crystal & symmetry & theory & result & measured \\
\hline
LiAuCl2 & Ibam & HSE06 & calculated lowest direct bandgap 3.48 eV & - \\
Na2ZnSe2 & Ibam & r2SCAN & calculated lowest direct bandgap 2.54 eV & band gap 2.9 eV (powder, diffuse reflectance) \\
MgZnF4 & I41/a & HSE06 & calculated lowest direct bandgap 7.38 eV & - \\
Be3(SO4)2Cl2 & Fdd2 & HSE06 & calculated lowest direct bandgap 7.99 eV; density 1.95 g/cc; E_compound − E_competing phases 45 meV/atom & - \\
Aurivillius-phase SrBi2Ta2O9 & Cmc21 & HSE06 & calculated lowest direct bandgap 3.79 eV; calculated band-gap energy (incl. SOC) 3.77 eV & band gap 3.94 eV (photoconductivity) \\
Cs₂F₆Ge & P4₂/mnm & HSE06 & calculated lowest direct bandgap 7.92 eV & - \\
AlK₅O₄ & I222 & HSE06 & calculated lowest direct bandgap 3.38 eV & - \\
Al₃Cs₂F₁₂Li & R-3m & r²SCAN0 & calculated lowest direct bandgap 11.19 eV; density 4.01 g/cc; E_compound − E_competing phases -25 meV/atom & - \\
CsNaO₄PRb & P2₁/m & HSE06 & calculated lowest direct bandgap 5.95 eV & - \\
F₆In₂Si & Fm-3m & HSE06 & calculated lowest direct bandgap 4.89 eV; density 3.85 g/cc; E_compound − E_competing phases 7 meV/atom & - \\
F₆MgPd & P-1 & r²SCAN+rVV10 & calculated lowest direct bandgap 2.34 eV & - \\
AcRhTe & F-43m & HSE06 & calculated lowest direct bandgap 0.73 eV & - \\
As₂O₆Pb & P-31m & HSE06 & calculated lowest direct bandgap 4.22 eV & - \\
Br₃PbRb & Cmcm & HSE06 & calculated lowest direct bandgap 3.65 eV & - \\
Be₂N₂Zn & I-4m2 & HSE06 & calculated lowest direct bandgap 3.60 eV & - \\
In₂Ni₃O₆ & C2/m & r²SCAN+U & calculated lowest direct bandgap 2.21 eV & - \\
AsF₅Hg₂O & Pm & HSE06 & calculated lowest direct bandgap 3.49 eV & - \\
Hg₃Sb₂Se₆ & I-43m & r²SCAN+rVV10 & calculated lowest direct bandgap 1.92 eV & - \\
AsKZn & P-6m2 & HSE06 & calculated lowest direct bandgap 1.25 eV & - \\
CsGeO₄V & P3m1 & HSE06 & calculated lowest direct bandgap 3.75 eV & - \\
NiAs-type MgSe & P63/mmc & HSE06 & calculated lowest direct bandgap 3.39 eV; density 4.17 g/cc; E_compound − E_competing phases 24 meV/atom & MgSe (phase not stated): density 4.21 g/cm³; MgSe (zinc blende, F-43m): band gap 4.05 eV (300 K) \\
B₂FO₄Sb & P1 & r²SCANh & calculated lowest direct bandgap 5.30 eV; calculated band-gap energy (incl. SOC) 4.76 eV; density 4.76 g/cc; E_compound − E_competing phases 91 meV/atom & - \\
Al₂CdSe₄ & Fd-3m & HSE06 & calculated lowest direct bandgap 2.44 eV & Al2CdSe4 (I-4): band gap 3.07 eV (single crystal, 85 K, transmittance and reflectance) \\
AlInS₃ & P6₃mc & HSE06 & calculated lowest direct bandgap 2.80 eV; density 3.43 g/cc; E_compound − E_competing phases 46 meV/atom & - \\